At the r2SCAN+rVV10 shifted to the HSE06 gap level, NpPbCs2S4 (P2/m, no. 10) shows a calculated onset above band gap of 0.20 eV, an onset of direct absorption at 10 per μm of 3.63 eV, a direct absorption at 589 nm of 2.1 per μm and an efficiency of an ideal solar cell 0.5 μm thick by direct absorption of 19.3 %.

At the PET-MAD-S 1.6 (machine-learned potential) level, hexagonal chromium disilicide (-1.5% equibiaxial strain in (0001)) shows a volume of 11 Å³/atom. As measured, unstrained CrSi2 (P6422) has a volume of 12.02 Å³/atom (diffraction).